First-principles data

Ni2SnSb (space group P-6m2) by hybrid DFT (HSE06) -> electronic DOS in a window of about ±0.2 eV centered on the Fermi energy 0.342 states/eV per atom, Fermi-surface average of vF 9.541 10⁵ m/s
HfTiTe4 (space group #10) by r2SCAN+rVV10 -> elastic constant C11 80.3 GPa, elastic constant C12 17.5 GPa, elastic constant C13 13.1 GPa, elastic constant C22 81.8 GPa, elastic constant C23 12.9 GPa, elastic constant C33 33.0 GPa
WPt8 (space group I4/mmm) by DFT (r2SCAN) -> electric field gradient (EFG) Vzz at tungsten nuclei -3.91 ×10²¹ V/m², asymmetry parameter η of the W EFG tensor 0.00
triclinic dimagnesium diborate, nitrogen replacing oxygen (NO), Wyckoff position 2i (0.06, 0.86, 0.3), at the chemical potential limit that most favours the defect by r2SCAN with HSE06 band edges -> formation energy (EF = Eg/2) 1.59 eV
Mg2Cu (space group Fddd) by r2SCAN+rVV10 -> E_f -0.1 eV per atom [lab value: formation enthalpy -28.65 kJ/mol (calorimetry)]
LaPt4Al3 (space group #166), under biaxial strain of +0.75% in the (11-20) plane by r2SCAN+SOC -> electronic DOS in a window of about ±0.2 eV centered on the Fermi energy 0.257 states/eV per atom
TaSbV2O10 (space group Amm2) by DFT-PBEsol -> softest optical mode frequency at q = 0 (negative if unstable) 21.23 cm⁻¹, average electronic part of the relative permittivity 5.204, directionally averaged long-wavelength refractive index 2.281
Sn(SO4)2·2H2O (space group #14) by r2SCAN+rVV10 -> S 3p electron count per atom (filled states) 1.2, occupied S 3p band centre relative to the VBM -5.99 eV, O 2p electron count per atom (filled states) 4.9, occupied O 2p band centre relative to the VBM -3.08 eV
C28H26N4S4 (space group #2) by r2SCAN+rVV10 -> E_f 0.0 eV per atom
TiMnSb (space group #62) by DFT (r2SCAN) -> total magnetic moment per atom 0.7 μB/atom
strontium pentafluoroaluminate (space group #19) by r2SCAN shifted to the HSE06 gap -> zero-frequency electronic refractive index 1.44, high-frequency dielectric constant ε∞ 2.07, refractive index n (λ = 589 nm) 1.44, birefringence Δn at long wavelengths 0.005, birefringence at 589 nm 0.005, Abbe value 130
W7Mo (space group #229), Mo and W on each other's sites, charge: 0 by DFT (r2SCAN) -> swap energy ΔE_swap for two nearby atoms 0.00 eV
ScMg4Zn5 (space group #123) by DFT (r2SCAN) -> elastic constant C11 76.5 GPa, elastic constant C12 54.4 GPa, elastic constant C13 53.5 GPa, elastic constant C33 75.9 GPa, elastic constant C44 57.7 GPa, elastic constant C66 57.4 GPa
Sr2SiS4 (space group P21/m), holes by r2SCAN + spin-orbit coupling -> maximum PF/τ at 300 K 10 ×10¹⁰ W/(m K² s), maximum PF/τ at 600 K 21 ×10¹⁰ W/(m K² s), maximum PF/τ at 900 K 32 ×10¹⁰ W/(m K² s)
ZnScTe (space group #166) by r2SCAN+rVV10 -> average Zn Bader charge -0.60 e, average Sc Bader charge 1.59 e, average Te Bader charge -0.99 e
Mg3Se2Te (space group #9), (010) surface plane, 19.4 Å thick by hybrid DFT (HSE06) -> average distance from each atom to its closest neighbor 2.591 Å, slab thickness between the outermost nuclei 17.76 Å, separation of the closest pair of atoms 2.489 Å